{"formula": "Al₃Pt₂Y", "sg": "P6/mmm", "xc": "DFT-r2SCAN", "electronic density of states N(EF) with SO coupling [per eV per atom]": 0.33, "cohesive energy including spin-orbit coupling [eV/atom]": 5.29}
{"formula": "tetragonal MgGeP₂(101)/rhombohedral CuAlO₂(011̄2)", "xc": "r²SCAN+rVV10", "work per unit area to separate the interface into two free surfaces [J/m²]": 1.12, "shortest film–substrate distance [Å]": 1.98, "interface dipole Δ [eV]": 0.22}
{"formula": "ZnCd₃S₄", "sg": "P4̄3m", "case": "sulfur-on-zinc antisite (SZn)", "xc": "DFT-HSE06", "transition level ε(+1/+2) measured from the VBM [eV]": 0.17, "transition level ε(+1/+2) measured down from the CBM [eV]": 2.16, "transition level ε(0/+1) measured from the VBM [eV]": 0.89, "transition level ε(0/+1) measured down from the CBM [eV]": 1.44, "transition level ε(−1/0) measured from the VBM [eV]": 1.77, "transition level ε(−1/0) measured down from the CBM [eV]": 0.57}
{"formula": "Rh₃MgLa₂P₄", "sg": "P4̄m2", "xc": "DFT-r2SCAN", "interband contribution to ε2 at 0.5 eV": 43, "interband contribution to ε2 at 0.75 eV": 23, "interband contribution to ε2 at 1 eV": 24, "interband contribution to ε2 at 1.25 eV": 20, "interband contribution to ε2 at 1.5 eV": 13, "interband contribution to ε2 at 2 eV": 11}
{"formula": "Ti₂Sr₂P₂OF₂", "sg": "I4/mmm", "xc": "SevenNet-0 (machine-learned potential)", "GH [GPa]": 39.59, "polycrystalline Young's modulus (Hill) [GPa]": 102.8, "elastic stiffness coefficient c11 [GPa]": 205.3, "elastic stiffness coefficient c12 [GPa]": 63.28, "elastic stiffness coefficient c13 [GPa]": 51.09, "elastic stiffness coefficient c33 [GPa]": 90.11}
{"formula": "O1-NiO₂", "sg": "P3̄m1", "case": "-1.6% axial strain in the [11̄00] direction", "xc": "PET-OMAD-S+D3(BJ) (machine-learned potential)", "energy difference ΔE with respect to the unstrained lattice [meV/atom]": 2.368, "uniaxial normal stress (compression negative) [GPa]": -4.849}
{"formula": "tausonite (TiSrO₃)", "xc": "AM05", "remark": "without LO-TO splitting", "highest optical phonon frequency at Γ [cm^-1]": 524, "measured": "highest zone-centre phonon 546.1 cm⁻¹ (cubic perovskite, single crystal, 300 K, FTIR reflectivity)"}
{"formula": "Nb₂TiSrO₈", "sg": "C2/m", "xc": "HSE12s", "calculated energy gap [eV]": 4.84}
{"formula": "Rh₃Ta₂MgSb₃", "sg": "Cc", "xc": "DFT-r2SCAN", "principal EFG component Vzz at the Mg site [×10²¹ V/m²]": -0.30, "η of the EFG at Mg": 0.66, "magnitude of CQ(Mg) [MHz]": 1.46, "highest Mg NQR frequency [MHz]": 0.409}
{"formula": "Ba₅TlI₄", "sg": "I4/m", "xc": "r²SCAN+rVV10", "real part of the dielectric function at 633 nm": 0.60, "optical dielectric constant (imaginary part, 633 nm)": 5.4}
{"formula": "WO₃", "sg": "P6₃", "xc": "DFT-HSE06", "calculated energy gap [eV]": 3.35, "measured": "WO3 (P21/c): band gap 2.76 eV"}
{"formula": "Sn₂Ru₂La", "sg": "P4/nmm", "case": "(104) slab", "xc": "DFT-r2SCAN", "surface formation energy [J/m²]": 1.23}